| formula | space group | case | method | magnetic moment per atom [Bohr magnetons per atom] | observed |
|---|---|---|---|---|---|
| Nb-W-Co-Cu compound Nb4W2CoCu | R-3m | - | DFT-r2SCAN | 0.17 | - |
| HfTaCP | R3m | - | DFT-r2SCAN | 0.00 | - |
| CaFe2Ga3 | Cmcm | - | DFT-r2SCAN | 0.00 | - |
| CsInUTe3 | P21/m | - | r2SCAN+rVV10 | 0.42 | - |
| indium chromium sulfide (InCr3S5) | C2/m | - | DFT-r2SCAN | 0.00 | - |
| zirconium nitride (Zr24N31) | Pm | - | DFT-r2SCAN | 0.00 | - |
| barium erbium oxide (Ba2Er2O5) | C2/m | +2.25% biaxial (010) strain at constant perpendicular cell length | r2SCANh | 0.67 | - |
| r-boron monosulfide | R-3m | - | optB86b-vdW | 0.00 | - |
| titanium beryllium silicide (Ti2Be3Si) | R-3m | - | DFT-r2SCAN | 0.00 | - |
| LaMn2Ge2H | I4mm | - | DFT-r2SCAN | 0.00 | - |
| VZr2SSe5 | Cm | - | rev-vdW-DF2 | 0.12 | - |
| cobalt niobate | P42/mnm | - | r2SCAN+U | 0.00 | - |
| grattarolaite (Fe3O3(PO4)) | - | - | r2SCAN+U | 0.00 | - |
| chromium zinc nitride (Cr2ZnN) | R3m | - | DFT-r2SCAN | 0.00 | - |
| iron cobalt ruthenium germanide (FeCoRuGe) | P3m1 | 3/3 superlattice | BLYP | 1.18 | FeCoRuGe (F-43m): saturation moment per atom 1.25 μB (5 K, isothermal magnetisation) |
| Ni2VTe2Se | P21/m | - | r2SCAN+rVV10 | 0.00 | - |
| strontium silver osmium oxide (Sr2AgOsO6) | P-1 | - | DFT-r2SCAN | 0.10 | - |
| potassium silver copper bromide (K2AgCuBr5) | Cmc21 | - | r2SCAN+U+rVV10 | 0.00 | - |
| zirconium iridium arsenide (ZrIrAs) | Pnma | - | DFT-r2SCAN | 0.00 | - |
| NiPt2Au | P4/mmm | - | DFT-r2SCAN | 0.42 | - |
| scheelite-type gadolinium vanadate | - | - | DFT-r2SCAN | 0.00 | - |
| silver chromium plutonium oxide (AgCrPuO6) | P-31c | - | DFT-r2SCAN | 0.33 | - |
| Na2Co(PO4)F | P63/m | - | r2SCAN+U | 0.00 | - |
| PtSnS2 | Pmn21 | - | r2SCAN+rVV10 | 0.00 | - |